| formula | symmetry | functional | remark | result | measured |
|---|---|---|---|---|---|
| actinium nickel osmium oxide (AcNiOsO₆) | P312 | hybrid DFT (HSE06) | - | maximum absolute site-projected moment within Ni spheres 1.69 μB; maximum absolute site-projected moment within Os spheres 0.46 μB | - |
| manganese indium fluoride (MnInF₃) | P1̄ | hybrid DFT (HSE06) | - | maximum absolute site-projected moment within Mn spheres 4.23 μB | - |
| SrMnTeO₆ | P312 | hybrid DFT (HSE06) | - | maximum absolute site-projected moment within Mn spheres 2.64 μB | - |
| potassium iridium oxide (KIrO₃) | Pn3̄ | hybrid DFT (HSE06) | - | maximum absolute site-projected moment within Ir spheres 0.78 μB; maximum absolute site-projected moment within O spheres 0.23 μB | - |
| Tl3WI2Cl6 | P-1 | hybrid DFT (HSE06) | - | maximum absolute site-projected moment within W spheres 0.61 μB | - |
| thallium mercury uranium bromide (TlHg₂UBr₆) | Fm3̄m | hybrid DFT (HSE06) | - | maximum absolute site-projected moment within U spheres 1.18 μB | - |
| MoOI2 | C2/m | hybrid DFT (HSE06) | - | maximum absolute site-projected moment within Mo spheres 1.03 μB; maximum absolute site-projected moment within O spheres 0.10 μB | - |
| sodium technetium oxide (Na₄TcO₅) | P1̄ | hybrid DFT (HSE06) | - | maximum absolute site-projected moment within Tc spheres 0.51 μB; maximum absolute site-projected moment within O spheres 0.11 μB | - |
| Y6CoCl10 | P-1 | hybrid DFT (HSE06) | - | maximum absolute site-projected moment within Co spheres 1.07 μB; maximum absolute site-projected moment within Y spheres 0.11 μB | - |
| CsTi2OTe2 | P4/mmm | hybrid DFT (HSE06) | - | maximum absolute site-projected moment within Ti spheres 0.84 μB | - |
| barium strontium ruthenium oxide (BaSrRu₂O₈) | R3̄ | hybrid DFT (HSE06) | - | maximum absolute site-projected moment within Ru spheres 0.83 μB; maximum absolute site-projected moment within O spheres 0.23 μB | - |
| Cs2WCl4F2 | C2/m | hybrid DFT (HSE06) | - | maximum absolute site-projected moment within W spheres 0.85 μB | - |
| thallium indium vanadium fluoride (Tl₂InVF₆) | P1̄ | hybrid DFT (HSE06) | - | maximum absolute site-projected moment within V spheres 1.53 μB | - |
| cesium rubidium arsenide (CsRbAs) | Pmma | hybrid DFT (HSE06) | - | maximum absolute site-projected moment within As spheres 0.15 μB | - |
| ZnMn₂(PO₄)₂ | C2/c | hybrid DFT (HSE06) | - | maximum absolute site-projected moment within Mn spheres 4.22 μB | - |
| cadmium vanadium oxide (CdV₂O₄) | I4₁/a | hybrid DFT (HSE06) | - | maximum absolute site-projected moment within V spheres 1.55 μB | CdV2O4 (I41/amd): ordered moment 1.19 μB (powder, for V) |
| potassium lithium ruthenium fluoride (K₂LiRuF₆) | I4/mmm | hybrid DFT (HSE06) | - | maximum absolute site-projected moment within Ru spheres 0.65 μB | - |
| LaTcO₄Cl | C2/m | hybrid DFT (HSE06) | - | maximum absolute site-projected moment within Tc spheres 0.42 μB | - |
| copper magnesium manganese oxide (CuMg₆MnO₈) | P4/mmm | hybrid DFT (HSE06) | - | maximum absolute site-projected moment within Mn spheres 4.08 μB; maximum absolute site-projected moment within Cu spheres 0.64 μB; maximum absolute site-projected moment within O spheres 0.14 μB | - |
| rubidium cobalt iodide (Rb₂CoI₄) | P2₁/m | hybrid DFT (HSE06) | - | maximum absolute site-projected moment within Co spheres 2.60 μB | - |
| Ag3PdF8 | C222 | hybrid DFT (HSE06) | - | maximum absolute site-projected moment within Ag spheres 0.53 μB; maximum absolute site-projected moment within F spheres 0.14 μB | - |
| HoB₁₂H₁₂ | C2/c | hybrid DFT (HSE06) | 4f moments left out | maximum absolute site-projected moment within Ho spheres 0.20 μB | - |
| silver cadmium manganese bromide (Ag₂CdMnBr₆) | R3 | hybrid DFT (HSE06) | - | maximum absolute site-projected moment within Mn spheres 4.55 μB | - |
| cesium copper titanium fluoride (Cs₂Cu₃TiF₁₂) | P2₁/c | hybrid DFT (HSE06) | - | maximum absolute site-projected moment within Cu spheres 0.82 μB | - |